Simulation summary

K2NaSnOF5 [No. 107]
functional: SevenNet-l3i5 (machine-learned potential)
enthalpy of formation: -2.56 eV/atom

Cs2KBP2 [C2/m]
functional: r²SCAN+rVV10
enthalpy of formation: -0.56 eV/atom

Cu2HgO3 [Pmmn]
functional: DFT (r2SCAN)
enthalpy of formation: -0.56 eV/atom

Ba24Mn7GaO40 [No. 119]
functional: r²SCAN+U
enthalpy of formation: -2.65 eV/atom

Cs2CuPuBr6 [No. 12]
functional: r²SCAN+U
enthalpy of formation: -1.72 eV/atom

U(HPO3)2 [No. 164]
functional: r²SCAN+rVV10
enthalpy of formation: -2.27 eV/atom

Gd2NF3 [No. 72]
functional: DFT (r2SCAN)
enthalpy of formation: -3.47 eV/atom

Zn2AgGa [P4/mmm]
functional: DFT-LDA
enthalpy of formation: 0.02 eV/atom

Zn2GaAsS2 [No. 36]
functional: DFT (r2SCAN)
enthalpy of formation: -0.75 eV/atom

Al2Se3 [No. 44]
functional: hybrid DFT (HSE06)
enthalpy of formation: -0.98 eV/atom
measured: Al2Se3 (Cc): formation enthalpy = -566.8 kJ/mol (powder, 298 K, tabulated standard enthalpy of formation)

CsOH·2H2O [Pca21]
functional: DFT (r2SCAN)
enthalpy of formation: -1.23 eV/atom

NdRe2 [No. 194]
functional: DFT (r2SCAN)
enthalpy of formation: 0.01 eV/atom

BaAs2Nb2O9 [No. 139]
functional: rev-vdW-DF2
enthalpy of formation: -2.28 eV/atom

Pd5Sb2 [No. 12]
functional: DFT (r2SCAN)
enthalpy of formation: -0.43 eV/atom

Na3Ca2YbBiSb2 [No. 38]
functional: r²SCAN+rVV10
enthalpy of formation: -0.89 eV/atom

CsRbMgF4 [No. 107]
functional: DFT (r2SCAN)
enthalpy of formation: -3.35 eV/atom

Fe4NiAl5 [Pmmm]
functional: DFT (r2SCAN)
enthalpy of formation: -0.29 eV/atom

Sn4AsTe2Se [No. 10]
functional: r²SCAN+rVV10
enthalpy of formation: -0.24 eV/atom

Fe5Co2Al7 [No. 123]
functional: DFT (r2SCAN)
enthalpy of formation: -0.31 eV/atom

Y2Pd2Cu15 [No. 166]
functional: DFT (r2SCAN)
enthalpy of formation: -0.19 eV/atom

GaHTe [No. 8]
functional: r²SCAN+rVV10
enthalpy of formation: -0.26 eV/atom

NiRh3Ga2 [P-3m1]
functional: DFT (r2SCAN)
enthalpy of formation: -0.54 eV/atom

Cu4SnGe [No. 63]
functional: DFT (r2SCAN)
enthalpy of formation: 0.03 eV/atom

La5Ag4Al [No. 123]
functional: DFT (r2SCAN)
enthalpy of formation: -0.29 eV/atom

Ru5Rh7 [No. 65]
functional: DFT (r2SCAN)
enthalpy of formation: 0.03 eV/atom

CaMgSi [No. 62]
functional: BEEF-vdW
enthalpy of formation: -0.43 eV/atom

TaRh5In4 [No. 123]
functional: DFT (r2SCAN)
enthalpy of formation: -0.51 eV/atom

MgSiO3 [No. 12]
functional: LAK
remark: doubtful: it includes the strain energy of another functional's geometry
enthalpy of formation: -3.08 eV/atom
measured: MgSiO3 (I): formation enthalpy = -3.2107 eV/atom (298.15 K, HF solution calorimetry)

PbMgGa2O4(OH)4 [No. 6]
functional: HSE06+D3
enthalpy of formation: -1.53 eV/atom

Ti2N2S [No. 164]
functional: DFT (r2SCAN)
enthalpy of formation: -1.59 eV/atom

ThSi2 [P6/mmm]
functional: optB88-vdW
enthalpy of formation: -0.54 eV/atom
measured: formation enthalpy = -174.1 kJ/mol, or -0.6015 eV/atom (hexagonal, 298 K)

NaAlSe2S [No. 8]
functional: SG4
enthalpy of formation: -0.61 eV/atom